When vacancy-ordered double perovskite Rb2SnBr6 is calculated with r2SCAN (remark: doubtful), the hole effective mass (harmonic mean over directions) is 1.178 m0.
When Zr5Tl3 [I4/mcm, No. 140] (no spin) is calculated with r2SCAN, the D_calc is 9.69 g/cm3, the cohesive energy E_c is 4.51 eV atom⁻¹ and the total DOS at the Fermi energy is 1.14 per eV per atom.
When CsSbO2 [P21/m, No. 11] is calculated with HSE06+D3, the E_form is -1.50 eV atom⁻¹.
We ran PBEsol on AlB2-type TiB2 and found that its K_0 is 266 GPa. Measurements on TiB2 (P6/mmm) find a bulk modulus of 240 GPa (hexagonal, from single-crystal elastic constants).
We ran PBE on CaF2 [Fm-3m, No. 225] (at 8 GPa) (remark: without LO-TO splitting) and found that its highest-frequency Γ mode without LO–TO splitting is 350 1/cm. Experiment gives CaF2 (fluorite, Fm-3m) at ambient pressure a highest zone-centre phonon of 320 cm⁻¹ (Raman spectroscopy).
We ran r2SCAN on CeFeSiH [P4/nmm, No. 129] and found that its D_calc is 6.02 g/cm3, its cohesive energy E_c is 4.47 eV atom⁻¹ and its total DOS at the Fermi energy is 0.58 per eV per atom.
When Ba2LaSbO6 [C2/m, No. 12] is calculated with PBEsol, the atomic volume is 16.0 A^3/atom.
When Mg2SnS4 [I-42m, No. 121] is calculated with r2SCAN, the computed smallest direct gap is 2.97 eV. Experimentally, Mg2SnS4 (orthorhombic, Pnma) has a band gap of 2.05 eV (approximate).
When Ga3P2Sb [I-4m2, No. 119] is calculated with GW (G₀W₀@PBE), the computed E_gap is 1.19 eV. Measurements on Ga3P2Sb (alloy, F-43m) find a band gap of 1.65 eV (film).
When KNbO2F [P4/mmm, No. 123] is calculated with r²SCAN+rVV10, the D_calc is 4.50 g/cm3, the formation energy with respect to competing phases is 121 meV/atom, the cohesive energy E_c is 5.66 eV atom⁻¹ and the total DOS at the Fermi energy is 0.15 per eV per atom. Experiment gives KNbO2F (cubic perovskite, Pm-3m) a density of 4.67 g/cm³ (X-ray density).
When FeVO4 [Cmmm] is calculated with MACE-MPA-0 (machine-learned potential), the lowest optical-branch frequency at the BZ center (negative for an imaginary mode) is -259.2 1/cm.
We ran r²SCAN+rVV10 on a sheet of CdF2 and found that its computed E_g (direct) is 4.500 eV.
When Li5Pt4Bi4 [P-43m, No. 215] is calculated with r²SCAN+rVV10, the D_calc is 10.73 g/cm3, the formation energy with respect to competing phases is 20 meV/atom, the cohesive energy E_c is 3.76 eV atom⁻¹ and the total DOS at the Fermi energy is 0.46 per eV per atom.
We ran r²SCAN+rVV10 on Sr2Y5As5 [R-3m, No. 166] and found that its D_calc is 4.78 g/cm3, its formation energy with respect to competing phases is 246 meV/atom, its cohesive energy E_c is 4.69 eV atom⁻¹ and its total DOS at the Fermi energy is 0.44 per eV per atom.
When In2TeSe2 [I41md, No. 109] is calculated with r²SCAN+rVV10, averaged at 300 K, the average effective mass of holes is 2.00 m0.
When stishovite (SiO2) [P42/mnm] (at 2.5 GPa) is calculated with rigid-ion Morse (force field), the atomic volume is 8.3 A^3/atom. As measured, SiO2 (P42/mnm) at ambient pressure has a volume of 7.77 Å³/atom (diffraction).